Calculated properties

formula, symmetry, theory, γ (r2SCAN) [mJ/(mol K²)], experimental value
L21 AlAu2Sc, -, r2SCAN with the coupling to phonons, 10.58, "Sommerfeld coefficient = 10 mJ/(mol K²) (roughly, below about 0.9 K, from the heat capacity, on a polycrystal)"
KOs2O6, Fm-3m, r2SCAN with the coupling to phonons, 10.85, "KOs2O6 (Fd-3m): Sommerfeld coefficient = 70.02 mJ/(mol K²) (by heat-relaxation calorimetry, on a single crystal)"
bcc niobium metal, -, r2SCAN with the coupling to phonons, 8.49, Sommerfeld coefficient = 7.79 mJ/(mol K²) (bcc)